HgI2-type zinc chloride; r²SCAN+rVV10; formation energy -1.42 eV/atom [observed: ZnCl2 (Pna21): formation enthalpy = -415.1 kJ/mol (at 298 K)]